First-principles data

r²SCAN+U predicts that CaO₆PuTi₂ in No. 7 has a maximum spin moment within an atomic sphere of 4.38 Bohr magnetons and a ΔE (lowest non-altermagnetic order minus lowest altermagnetic order) of -6.2 meV per magnetic atom.
r²SCAN+rVV10 gives GeNi₂Se₃ in No. 164 a maximum spin moment within an atomic sphere of 0.99 Bohr magnetons.
r²SCAN+U gives NpO₆Sc₂ in No. 136 a maximum spin moment within an atomic sphere of 1.06 Bohr magnetons and a ΔE (lowest non-altermagnetic order minus lowest altermagnetic order) of -1.2 meV per magnetic atom.
r²SCAN+U predicts that FrPuO4 in P4/mmm has a maximum spin moment within an atomic sphere of 1.07 Bohr magnetons.
r2SCAN gives CrGa₂MnRu₄ in No. 123 a maximum spin moment within an atomic sphere of 2.95 Bohr magnetons.
r2SCAN predicts that MnAl2 in Cmmm has a maximum spin moment within an atomic sphere of 3.15 Bohr magnetons.
r²SCAN+U gives Ba₂O₆ScU in No. 225 a maximum spin moment within an atomic sphere of 0.89 Bohr magnetons.
r2SCAN gives CoFeHfSc in No. 216 a maximum spin moment within an atomic sphere of 1.23 Bohr magnetons.
r²SCAN+rVV10 gives SrMnSb2 in P4/nmm a maximum spin moment within an atomic sphere of 4.13 Bohr magnetons. In experiments on SrMnSb2 (orthorhombic Pnma), the ordered moment is 4 μB (single crystal, for Mn, 80 K, single-crystal neutron diffraction).
r2SCAN gives GeMnY in No. 62 a maximum spin moment within an atomic sphere of 3.84 Bohr magnetons and a ΔE (lowest non-altermagnetic order minus lowest altermagnetic order) of -26 meV per magnetic atom.
r²SCAN+U gives orthorhombic CuLa₂O₄ a maximum spin moment within an atomic sphere of 0.60 Bohr magnetons, an average spin splitting within 1 eV below the valence band maximum of 0.004 eV, a splitting between spin-up and spin-down bands averaged over the bottom 1 eV of empty states of 0.00 eV and a ΔE (lowest non-altermagnetic order minus lowest altermagnetic order) of 0.0 meV per magnetic atom. Experimentally, it has an ordered moment of 0.5 μB (for Cu, neutron diffraction).
r2SCAN predicts that Zr6Fe2Ag in Immm has a maximum spin moment within an atomic sphere of 1.67 Bohr magnetons.